Within r²SCAN, Zn5AuY2 (Cmcm) is found to have an yttrium 4d density of states at the Fermi energy per eV per yttrium atom of 0.97, a gold 5d density of states at the Fermi energy per eV per gold atom of 0.068 and a zinc 3d density of states at the Fermi energy per eV per zinc atom of 0.009. Within r²SCAN, Hg2PbO4 (C2/m) is found to have a principal EFG component Vzz at the Pb site of -31.3 ×10²¹ V/m² and a quadrupole asymmetry parameter for lead of 0.87. CuPd4Y2Sb3 (P-4m2) was studied in r²SCAN, where its bare plasma frequency ωpl equals 3.87 eV, its √⟨v_F²⟩ equals 5.09 ×10⁵ m/s, its figure of merit ρ0λ equals 17.9 ×10⁻¹⁶ Ω m², its lowest free-carrier plasma energy equals 3.34 eV, its ħω_p (max) equals 4.12 eV and its electrical resistivity times electron mean free path (ρ·λ) for transport along the best axis equals 15.9 ×10⁻¹⁶ Ω m². Within PET-OMat-S (machine-learned potential), AlCuNiRh (Pmmm) is found to have a formation energy from the elements of -0.46 eV atom⁻¹. Within r²SCAN+rVV10, BaSrMgTe3 (Pnma) (at 600 K) is found to have a lattice thermal conductivity κL of an individual 100 nm crystallite along the a axis of 0.45 W/m-K, an intragrain lattice thermal conductivity along b for a grain size of 100 nm of 0.71 W/m-K and an intragranular κ_lat along the c axis (grain size 100 nm) of 0.43 W/m-K. Within GGA-PBEsol, γ-TeO2 (+2% uniaxial strain along [001]) is found to have an E_onset (α = 10 μm⁻¹) of 3.302 eV, a reflectance at 589 nm of 19.91 %, an index of refraction at 589 nm of 2.611, an extinction coefficient κ (λ = 589 nm) of 0.000, an index of refraction at 193 nm of 1.980 and an extinction coefficient κ (λ = 193 nm) of 1.658. Measurements on unstrained TeO2 (P41212) find a refractive index of 2.26 (at 633 nm). Zn2Ag7Ba2 (C2/m) was studied in r²SCAN, where its abs(CQ) for Zn equals 18.1 MHz and its highest nuclear quadrupole resonance frequency of zinc equals 5.42 MHz. GaSbO4 (I41md) (at 300 K) was studied in r²SCAN, where its phonon thermal conductivity equals 25 W/m-K, its κ_lat without phonon-isotope scattering equals 26 W/m-K, its polycrystalline lattice thermal conductivity (100 nm grain size) equals 14 W/m-K, its lattice thermal diffusivity equals 9.1 mm²/s, its CV equals 2.78 MJ/(m³ K) and its heat-capacity-weighted anharmonic linewidth-to-frequency ratio in percent equals 1.0. MnCr2V (I4/mmm) was studied in r²SCAN, where its vanadium 3d density of states at the Fermi energy per eV per vanadium atom equals 0.15, its chromium 3d density of states at the Fermi energy per eV per chromium atom equals 0.10 and its manganese 3d density of states at the Fermi energy per eV per manganese atom equals 0.13. Y3MgZn4 (P4/mmm) was studied in r²SCAN+rVV10, where its incompressibility equals 65 GPa. Within r²SCAN+rVV10 shifted to the HSE06 gap, AuSe2O5 (C2/c) is found to have a lowest photon energy with direct absorption coefficient α_dir ≥ 10 μm⁻¹ of 2.04 eV and a limiting efficiency of a 0.5-micrometre-thick solar cell based on the direct absorption spectrum of 17.5 %. Sc2AlN (P63/mmc) was studied in GGA-PBEsol, where its V/N equals 15.8 Å3/atom. Within r²SCAN, PrRhIn (P-62m) (remark: metallic, and in good metals electrons carry most of the heat) is found to have an electronic part of the thermal conductivity at 300 K derived from the electrical resistivity via the W–F law of 10 W/m-K, a Pugh's ratio B/G of 3.02, a longitudinal acoustic velocity of 3.98 km s⁻¹, a shear-wave speed cs of 1.91 km s⁻¹, a Debye sound velocity vD of 2.14 km s⁻¹, a θD of 225 K and a lower limit of lattice thermal conductivity of 0.54 W/m-K. VCrTlCl6 (P-31c) was studied in r²SCAN + spin-orbit coupling, where its magnetocrystalline anisotropy constant equals -0.033 MJ/m³, its magnetocrystalline anisotropy energy equals -0.025 meV per magnetic atom and its magnetization due to electron spin equals 0.29 T. CuMg2(PO4)2 (P-1) was studied in r²SCAN, where its rigidity modulus equals 50.1 GPa, its modulus of elasticity in tension equals 127 GPa, its Poisson ratio equals 0.27, its density ρ equals 3.50 g cm⁻³, its bulk modulus equals 86.9 GPa and its Ranganathan–Ostoja-Starzewski anisotropy index equals 1.0. BN (0001) [P63/mmc] covered by K (111) [Im-3m] was studied in r²SCAN+rVV10 (remark: this method failed a lab check: work of separation), where its work of separation W_sep equals 0.142 J/m^2. double perovskite TmSr2SbO6 was studied in r²SCAN, where its wavenumber ν̃ of the most intense IR line equals 350 cm^-1, its infrared intensity IIR of the strongest IR-active phonon equals 978 km/mol, its summed IR intensity ΣI_IR equals 7572 km/mol and its highest polar LO phonon frequency equals 726 cm^-1. GeSeS3 (P1) was studied in r²SCAN+rVV10, where its V/N equals 25.0 Å3/atom. Within rMS-RPBEl, W4TaZr (P63mc) (remark: doubtful: it includes the strain energy of another functional's geometry) is found to have an energy relative to the composition-weighted average of TaW2 and ZrW2 in their P63/mmc forms of -5.877 meV atom⁻¹. AlInNi4La2 (P-3m1) was studied in r²SCAN, where its worst-axis resistivity scaling figure of merit ρ0 × λ equals 18.0 ×10⁻¹⁶ Ω m². Within r²SCAN, Ti3CrGaSe8 (R3m) is found to have an electron band mass of 0.99 m0. Within r²SCAN, a (110)-oriented Sc2Cu2O5 surface (Pna21) (CuO-terminated, with half a layer of Sc2O2 and ScO3 beneath) is found to have a surface energy per unit area of 1.18 J/m^2. Cu4Ni2Sr (I4/mmm) was studied in r²SCAN, where its real part of the dielectric constant at a wavelength of 633 nm equals -4.6 and its ε2 at 633 nm equals 20. Within r²SCAN, the 119Sn Mössbauer parameters of CrSn3P6O24 (R3) is found to have an average isomer shift relative to CaSnO3 or SnO2 of -0.34 mm/s. MgZnSe2 (Pmc21) was studied in PET-OMAD-S (machine-learned potential), where its V/N equals 24.3 Å3/atom. C13P2 (R-3m) was studied in r²SCAN-L, where its theoretical smallest direct gap equals 2.419 eV. In2AgMnTe4 (I-42m) was studied in HSE12s, where its V/N equals 35.5 Å3/atom. Within r²SCAN, Ru2MgNa3O6 (P-1) is found to have an electron band mass of 7.20 m0. Within PET-OMat-S (machine-learned potential), BaCaMo4O8 (Amm2) (+3.6% uniaxial strain along [001], other dimensions held) (remark: doubtful: it relaxed to a cell whose proportions differ from the given one's by over 8%) is found to have a lowest zone-centre optic mode frequency (negative when imaginary) of 63.50 cm^-1. Within r²SCAN+rVV10, Ba5Bi3F (I4/mcm) is found to have a formation energy from the elements of -1.72 eV atom⁻¹. Within r²SCAN with HSE06 band edges, Sb on Se's site in BaB2Se6 (Cmce) (site 16g at 0.21 0.19 0.59) is found to have a full width at half maximum of the emission band at 300 K for electron capture at charge 0 of 0.39 eV. Ho4Ni2InGe4 (C2/m) was studied in r²SCAN, where its V/N equals 19.4 Å3/atom. In the lab, it shows a volume of 19.50 Å³/atom (293 K, diffraction).